{"formula": "Gd₇Rh₁₇", "sg": "P4̄3m", "case": "(2 1 0) slab", "xc": "r²SCAN", "E_surf [J m-2]": 1.88}
{"formula": "NdPdSn", "sg": "Pnma", "case": "(100) surface, ending in Nd over PdSn", "xc": "r²SCAN", "workfunction [eV]": 2.53}
{"formula": "AgTeO₄", "sg": "C2/c", "xc": "r²SCAN", "Ag 4d electron count per atom (filled states)": 9.4, "occupied Ag 4d band centre relative to the VBM [eV]": -2.66, "Te 5s electron count per atom (filled states)": 0.7, "occupied Te 5s band centre relative to the VBM [eV]": -10.27, "Te 5p electron count per atom (filled states)": 1.3, "occupied Te 5p band centre relative to the VBM [eV]": -6.04}
{"formula": "CsKSF₆", "sg": "P312", "xc": "GGA-PBEsol", "remark": "doubtful", "me* [m₀]": 2.32}
{"formula": "Nb₂Pt", "sg": "P4/nmm", "xc": "SevenNet-l3i5 (machine-learned potential)", "G_Hill [GPa]": 36.39, "VRH-averaged elastic modulus E [GPa]": 102.3, "single-crystal elastic constant C11 [GPa]": 227.8, "single-crystal elastic constant C12 [GPa]": 174.7, "single-crystal elastic constant C13 [GPa]": 153.8, "single-crystal elastic constant C33 [GPa]": 221.5}
{"formula": "Zr3Pd5", "sg": "P4/mmm", "case": "+1.5% uniaxial strain along [110]", "xc": "GGA-PBEsol", "electronic density of states near the Fermi level (within about 0.2 eV) [states/eV per atom]": 0.536, "strain energy [meV per atom]": 2.574, "uniaxial stress (+ tensile, − compressive) [GPa]": 3.231}
{"formula": "C₂₈H₁₀F₈S₄", "sg": "P2₁/c", "xc": "HSE06+D3", "mean atomic volume [Å³ per atom]": 11.7, "expt.": "volume 11.56 Å³/atom (153 K, diffraction)"}
{"formula": "V2AgN", "sg": "P63/mmc", "xc": "r²SCAN", "max. atomic moment [μB]": 0.64, "saturation magnetic polarisation Js [T]": 0.00, "magnitude of the spin polarization at the Fermi level [%]": 0.00, "energetic preference for ferromagnetism over the lowest-lying alternative ordering [meV per magnetic atom]": -12}
{"formula": "zinc-blende CdS", "sg": "F-43m", "case": "temperature: 300, grain: 50, mass of: S, mass: 79.0", "xc": "Boltzmann equation in r2SCAN, with S's mass set to 79", "directionally averaged κL at 300 K from the r2SCAN phonon BTE with one element's mass altered [W/(m·K)]": 10.58, "r2SCAN Boltzmann-transport lattice thermal conductivity κl along the best-conducting direction at 300 K after mass substitution on one element [W/(m·K)]": 10.58, "smallest principal component of the lattice thermal conductivity tensor at 300 K from the Boltzmann transport equation with r²SCAN and a modified mass for one element [W/(m·K)]": 10.58, "ratio of maximum to minimum directional lattice thermal conductivity at 300 K from the Boltzmann transport equation with r2SCAN and an altered atomic mass for one element": 1.00, "isotopically pure average lattice thermal conductivity at 300 K (r2SCAN, BTE, one element's mass changed) [W/(m·K)]": 10.82, "average frequency-normalised phonon broadening at 300 K from Boltzmann transport in r2SCAN with a modified mass for one element [%]": 2.50}
{"formula": "YSc2Pt", "sg": "Immm", "xc": "r²SCAN", "electric field gradient (EFG) Vzz at yttrium nuclei [×10²¹ V/m²]": -5.64, "η of the EFG at Y": 0.07, "electric field gradient (EFG) Vzz at scandium nuclei [×10²¹ V/m²]": 3.80, "η of the EFG at Sc": 0.45, "modulus of the scandium nuclear quadrupole coupling e²Qq/h [MHz]": 20.2, "position of the highest-frequency peak in the scandium NQR spectrum [MHz]": 4.25}
{"formula": "ZrTe₂", "sg": "P6₃mc", "case": "sheet, 1 layer", "xc": "HSE06+D3(BJ)", "workfunction [eV]": 4.87}
{"formula": "Rb₄ThMo₄O₁₆", "sg": "C2/c", "case": "N_{O}, site 8f at 0.06 0.44 0.37, in the growth that favours it most", "xc": "r2SCAN with HSE06 band edges", "remark": "further charges may be stable", "formation energy ΔEf with the Fermi level at the center of the bandgap [eV]": 2.94}